Calculated properties

r²SCAN gives Am3CmZr4O14 (R-3m) a calculated minimum direct band gap of 0.67 eV.
HSE06 gives TiPdO<sub>4</sub> (I4<sub>1</sub>md) a calculated minimum direct band gap of 2.18 eV and a calculated band gap in the presence of spin-orbit coupling of 2.16 eV.
HSE06 gives ReAcCaO<sub>6</sub> (P312) a calculated minimum direct band gap of 3.40 eV, a calculated band gap in the presence of spin-orbit coupling of 3.31 eV and a calculated smallest direct gap including spin–orbit coupling (SOC) of 3.31 eV.
HSE06 predicts that IrNa<sub>4</sub>O<sub>5</sub> (P-1) has a calculated minimum direct band gap of 2.26 eV.
HSE06 predicts that AlCoFrF<sub>6</sub> (Imma) has a calculated minimum direct band gap of 5.18 eV and a calculated band gap in the presence of spin-orbit coupling of 5.17 eV.
HSE06 predicts that ZnNiAlO4 (C2/c) has a calculated minimum direct band gap of 2.18 eV.
HSE06 gives Rh<sub>2</sub>CeO<sub>5</sub> (Pnma) a calculated minimum direct band gap of 1.97 eV, a calculated band gap in the presence of spin-orbit coupling of 1.83 eV and a calculated smallest direct gap including spin–orbit coupling (SOC) of 1.83 eV.
HSE06 gives Nd<sub>2</sub>Xe<sub>5</sub>F<sub>46</sub>As<sub>6</sub> (C2/m) (remark: 4f levels left out) a calculated minimum direct band gap of 4.83 eV and a calculated band gap in the presence of spin-orbit coupling of 4.69 eV.
HSE06 predicts that Ga2AlN3 (P3m1) has a calculated minimum direct band gap of 3.28 eV. In experiments on Ga2AlN3 (alloy, P63mc), the band gap is 4.09 eV (film, photoluminescence peak).
HSE06 gives CaCuPu2O8 (Cmmm) a calculated minimum direct band gap of 2.24 eV.
HSE06 predicts that SnPmCsS<sub>3</sub> (P2<sub>1</sub>/m) (remark: 4f levels left out) has a calculated minimum direct band gap of 1.82 eV, a calculated band gap in the presence of spin-orbit coupling of 1.73 eV and a calculated smallest direct gap including spin–orbit coupling (SOC) of 1.80 eV.
HSE06 predicts that InBeGeN<sub>3</sub> (Cc) has a calculated minimum direct band gap of 3.05 eV and a calculated band gap in the presence of spin-orbit coupling of 3.04 eV.
HSE06 gives ScIBr (P2<sub>1</sub>/m) a calculated minimum direct band gap of 0.65 eV and a calculated band gap in the presence of spin-orbit coupling of 0.65 eV.
HSE06 predicts that FeZrBr6 (C2/c) has a calculated minimum direct band gap of 3.11 eV.
HSE06 gives chalcopyrite ZnSiAs<sub>2</sub> a calculated minimum direct band gap of 1.77 eV and a calculated band gap in the presence of spin-orbit coupling of 1.71 eV. Experiment gives it a smallest direct gap of 2.13 eV (chalcopyrite, 300 K, A transition, pseudodirect material) and a band gap of 1.7 eV (chalcopyrite, 300 K, direct).
HSE06 predicts that PrV2O6(IO3) (Pbcm) (remark: 4f levels left out) has a calculated minimum direct band gap of 3.97 eV, a calculated band gap in the presence of spin-orbit coupling of 3.92 eV and a calculated smallest direct gap including spin–orbit coupling (SOC) of 3.97 eV.
optB88-vdW gives perovskite ScNdO<sub>3</sub> (remark: 4f levels left out) a calculated minimum direct band gap of 4.35 eV. Experimentally, ScNdO3 (Pnma) has an optical gap of 5.52 eV (extrapolated as a direct edge, at an unstated temperature, by spectroscopic ellipsometry, on a film).
HSE06 gives Na2Ni3Cl8 (R-3m) a calculated minimum direct band gap of 4.38 eV.
HSE06 gives CdMg<sub>2</sub>TeSe<sub>2</sub> (Imm2) a calculated minimum direct band gap of 2.40 eV and a calculated band gap in the presence of spin-orbit coupling of 2.28 eV.
r²SCAN predicts that MoZnBa<sub>2</sub>N<sub>4</sub> (Pmmn) has a calculated minimum direct band gap of 1.44 eV.
HSE06 predicts that Ga<sub>4</sub>Sc<sub>2</sub>O<sub>9</sub> (C2/m) has a calculated minimum direct band gap of 4.57 eV and a calculated band gap in the presence of spin-orbit coupling of 4.57 eV.
HSE06 predicts that MnNa<sub>2</sub>I<sub>5</sub> (Cm) has a calculated minimum direct band gap of 0.39 eV.
r2SCAN+rVV10 predicts that ferroelectric NbLiO<sub>3</sub> (R3c) has a calculated minimum direct band gap of 4.09 eV. When it is measured, the smallest direct gap is 4.0 eV (single crystal, 298 K, direct transition).
HSE06 gives NiTl<sub>3</sub>K<sub>3</sub>F<sub>8</sub> (R-3m) a calculated minimum direct band gap of 4.48 eV and a calculated band gap in the presence of spin-orbit coupling of 4.23 eV.
GW (G₀W₀@r2SCAN) predicts that ordered Ga<sub>0.5</sub>Al<sub>0.5</sub>Sb (R3m) has a calculated minimum direct band gap of 1.19 eV, a Z<sub>VBM</sub> of 0.77, a CBM quasiparticle weight Z of 0.77, a calculated band gap in the presence of spin-orbit coupling of 0.98 eV and a calculated smallest direct gap including spin–orbit coupling (SOC) of 0.98 eV.
r²SCAN predicts that SrN<sub>6</sub> (Fddd) has a calculated minimum direct band gap of 4.17 eV.
r2SCAN+rVV10 gives Sn<sub>3</sub>S<sub>4</sub> (C2/m) a calculated minimum direct band gap of 0.46 eV and a calculated band gap in the presence of spin-orbit coupling of 0.46 eV.
HSE06 predicts that Rb2Yb2SbP (P4mm) has a calculated minimum direct band gap of 1.69 eV, a calculated band gap in the presence of spin-orbit coupling of 1.12 eV and a calculated smallest direct gap including spin–orbit coupling (SOC) of 1.18 eV.
GW (G₀W₀@HSE06) gives In<sub>4</sub>CdAs<sub>4</sub>S (R3m) a calculated minimum direct band gap of 0.59 eV, a Z<sub>VBM</sub> of 0.74, a CBM quasiparticle weight Z of 0.76, a calculated band gap in the presence of spin-orbit coupling of 0.48 eV and a calculated smallest direct gap including spin–orbit coupling (SOC) of 0.48 eV.
r2SCANh gives Cs<sub>2</sub>WO<sub>8</sub> (P2<sub>1</sub>/c) a calculated minimum direct band gap of 3.88 eV, a calculated band gap in the presence of spin-orbit coupling of 3.82 eV, a mass density of 4.80 g/cm³ and an energy relative to the most stable decomposition products of 286 meV/atom.
r2SCAN+U predicts that CrRb<sub>2</sub>CsF<sub>6</sub> (P-1) has a calculated minimum direct band gap of 4.23 eV.
GW (G₀W₀@r2SCAN) gives Zn2SiO4-III (Pnma) a calculated minimum direct band gap of 5.81 eV, a Z<sub>VBM</sub> of 0.79, a CBM quasiparticle weight Z of 0.85, a calculated band gap in the presence of spin-orbit coupling of 5.81 eV and a calculated smallest direct gap including spin–orbit coupling (SOC) of 5.81 eV. When Zn2SiO4 (willemite, R-3) is measured, the band gap is 5.4 eV.